hexagonal N2SiTi3 (P6_3/mmc) by PET-MAD-S 1.6 (machine-learned potential) -> shear modulus (Hill average) 122.3 GPa, Young's modulus (Hill average) 302.7 GPa, elastic constant C11 316.8 GPa, elastic constant C12 91.90 GPa, elastic constant C13 145.9 GPa, elastic constant C33 338.3 GPa
hexagonal LiNbTe2 (P6_3/mmc) by PET-OMat-S (machine-learned potential) -> shear modulus (Hill average) 31.51 GPa, Young's modulus (Hill average) 77.86 GPa, elastic constant C11 102.8 GPa, elastic constant C12 34.24 GPa, elastic constant C13 28.44 GPa, elastic constant C33 65.59 GPa
tetragonal Ge2In2La2O (I4/mmm), at the lattice parameters of La2Y2Ge2O by SevenNet-0 (machine-learned potential) -> shear modulus (Hill average) 23.30 GPa, Young's modulus (Hill average) 60.46 GPa, elastic constant C11 112.9 GPa, elastic constant C12 26.82 GPa, elastic constant C13 27.91 GPa, elastic constant C33 68.10 GPa
orthorhombic As3BIn3Sb (Amm2) by DFT-PBEsol -> shear modulus (Hill average) 30.31 GPa, Young's modulus (Hill average) 77.97 GPa, Poisson's ratio (Hill average) 0.286, Vickers hardness (empirical estimate) 4.577 GPa, longitudinal speed of sound in a polycrystal 4.205 km/s, transverse speed of sound in a polycrystal 2.302 km/s
cubic Cd3Sn (Pm-3m) by DFT-r2SCAN -> shear modulus (Hill average) 4.86 GPa, Young's modulus (Hill average) 14.15 GPa, Drude plasma energy (mean over directions) 9.444 eV, resistivity times mean free path, ρλ (mean over directions) 7.844 10⁻¹⁶ Ω m², Poisson's ratio (Hill average) 0.455, longitudinal speed of sound in a polycrystal 2.693 km/s
rhombohedral Bi2CaO6Zr (R3) by DFT (LDA) -> shear modulus (Hill average) 36.13 GPa, Young's modulus (Hill average) 97.29 GPa, elastic constant C11 187.6 GPa, elastic constant C12 128.2 GPa, elastic constant C13 65.56 GPa
hexagonal ordered AlTe0.5Se0.5 (P6_3mc) by PET-MAD-S 1.6+D3(BJ) (machine-learned potential) -> shear modulus (Hill average) 16.64 GPa, Young's modulus (Hill average) 41.19 GPa, elastic constant C11 81.21 GPa, elastic constant C12 19.58 GPa, elastic constant C13 8.82 GPa, elastic constant C33 29.79 GPa
triclinic CaF10HgIn2 (P-1) by DFT-PBEsol -> shear modulus (Hill average) 14.14 GPa, Young's modulus (Hill average) 36.32 GPa, Poisson's ratio (Hill average) 0.284, longitudinal speed of sound in a polycrystal 3.104 km/s, transverse speed of sound in a polycrystal 1.704 km/s
hexagonal BiNPb3 (P6_3/mmc) by PET-OMAD-S (machine-learned potential) -> shear modulus (Hill average) 19.14 GPa, Young's modulus (Hill average) 50.23 GPa, elastic constant C11 76.42 GPa, elastic constant C12 35.57 GPa, elastic constant C13 22.46 GPa, elastic constant C33 87.00 GPa
monoclinic CaLi2Te4Th (P2/m) by PET-OMat-S (machine-learned potential) -> shear modulus (Hill average) 15.13 GPa, Young's modulus (Hill average) 38.60 GPa, Poisson's ratio (Hill average) 0.276, longitudinal speed of sound in a polycrystal 2.995 km/s, transverse speed of sound in a polycrystal 1.667 km/s, elastic Debye temperature 177.2 K
tetragonal CaGaN3Sr2 (P4/mmm) by SevenNet-l3i5 (machine-learned potential) -> shear modulus (Hill average) 27.11 GPa, Young's modulus (Hill average) 70.88 GPa, elastic constant C11 116.7 GPa, elastic constant C12 34.68 GPa, elastic constant C13 52.28 GPa, elastic constant C33 61.22 GPa
hexagonal MgPd2Zr (P6_3/mmc) by PET-OMAD-S (machine-learned potential) -> shear modulus (Hill average) 39.13 GPa, Young's modulus (Hill average) 106.3 GPa, elastic constant C11 177.8 GPa, elastic constant C12 89.75 GPa, elastic constant C13 94.01 GPa, elastic constant C33 218.8 GPa
PtGe7SeTe7 (Cm) by PET-OMat-S (machine-learned potential) -> shear modulus (Hill average) 17.56 GPa, Young's modulus (Hill average) 43.35 GPa, Poisson's ratio (Hill average) 0.235, longitudinal speed of sound in a polycrystal 2.806 km/s, transverse speed of sound in a polycrystal 1.652 km/s, elastic Debye temperature 181.6 K
Y2Ni3 (Cmce) by PET-OMat-S (machine-learned potential) -> shear modulus (Hill average) 28.13 GPa, Young's modulus (Hill average) 77.04 GPa, Poisson's ratio (Hill average) 0.369, longitudinal speed of sound in a polycrystal 4.498 km/s, transverse speed of sound in a polycrystal 2.047 km/s, elastic Debye temperature 264.6 K
tetragonal C2KS2 (I4/mmm) by PET-MAD-S 1.6 (machine-learned potential) -> shear modulus (Hill average) 8.16 GPa, Young's modulus (Hill average) 20.27 GPa, Poisson's ratio (Hill average) 0.241, longitudinal speed of sound in a polycrystal 3.681 km/s, transverse speed of sound in a polycrystal 2.149 km/s, elastic Debye temperature 246.3 K
orthorhombic Mo5Ta3 (Imm2) by PET-OMat-S (machine-learned potential) -> shear modulus (Hill average) 84.78 GPa, Young's modulus (Hill average) 226.6 GPa, Poisson's ratio (Hill average) 0.337, longitudinal speed of sound in a polycrystal 5.187 km/s, transverse speed of sound in a polycrystal 2.575 km/s, elastic Debye temperature 337.3 K
trigonal AgF6GaIn2 (P-3m1) by PET-MAD-S 1.6 (machine-learned potential) -> shear modulus (Hill average) 5.27 GPa, Young's modulus (Hill average) 12.96 GPa, elastic constant C11 11.08 GPa, elastic constant C12 0.22 GPa, elastic constant C13 0.98 GPa, elastic constant C33 68.97 GPa
cubic F4K3Tl (Pm-3m) by PET-MAD-S 1.6 (machine-learned potential) -> shear modulus (Hill average) 17.12 GPa, Young's modulus (Hill average) 44.17 GPa, highest zone-centre vibration of the computed cell 187.8 cm⁻¹, Poisson's ratio (Hill average) 0.290, longitudinal speed of sound in a polycrystal 3.713 km/s, transverse speed of sound in a polycrystal 2.020 km/s
RbCsAuBi (Ama2) by DFT-PBEsol -> shear modulus (Hill average) 4.84 GPa, Young's modulus (Hill average) 12.95 GPa, Poisson's ratio (Hill average) 0.339, longitudinal speed of sound in a polycrystal 1.759 km/s, transverse speed of sound in a polycrystal 0.868 km/s
trigonal Al4Fe7In (P-3m1) by MACE-MPA-0 (machine-learned potential) -> shear modulus (Hill average) 68.11 GPa, Young's modulus (Hill average) 176.8 GPa, elastic constant C11 267.4 GPa, elastic constant C12 94.54 GPa, elastic constant C13 80.48 GPa, elastic constant C33 268.4 GPa
tetragonal Fe4Pd4Pt5 (I4/m) by PET-OMat-S (machine-learned potential) -> shear modulus (Hill average) 65.19 GPa, Young's modulus (Hill average) 175.0 GPa, elastic constant C11 247.1 GPa, elastic constant C12 164.6 GPa, elastic constant C13 155.1 GPa, elastic constant C33 227.7 GPa
orthorhombic ordered Cd0.6Hg0.4Se (Imm2) by DFT-r2SCAN -> shear modulus (Hill average) 14.54 GPa, Young's modulus (Hill average) 39.86 GPa, Poisson's ratio (Hill average) 0.370, longitudinal speed of sound in a polycrystal 3.311 km/s, transverse speed of sound in a polycrystal 1.503 km/s
ZrCoNi2Al4 (P4/mmm) by PET-OMat-S (machine-learned potential) -> shear modulus (Hill average) 67.75 GPa, Young's modulus (Hill average) 173.8 GPa, elastic constant C11 228.0 GPa, elastic constant C12 78.17 GPa, elastic constant C13 97.65 GPa, elastic constant C33 195.9 GPa
orthorhombic O2Si (C222_1), at p = 2 GPa by DFT-PBEsol -> shear modulus (Hill average) 24.63 GPa, Young's modulus (Hill average) 56.46 GPa, Poisson's ratio (Hill average) 0.146, longitudinal speed of sound in a polycrystal 4.988 km/s, transverse speed of sound in a polycrystal 3.211 km/s; vs expt.: O2Si (P3121) at ambient pressure: shear modulus 44.3 GPa (295 K, Voigt-Reuss-Hill average of measured elastic constants); O2Si (amorphous) at ambient pressure: Young's modulus 69 GPa (298 K), Poisson's ratio 0.17 (glass), longitudinal speed of sound 5.968 km/s (293 K); O2Si (amorphous, fused silica) at ambient pressure: transverse speed of sound 3.8 km/s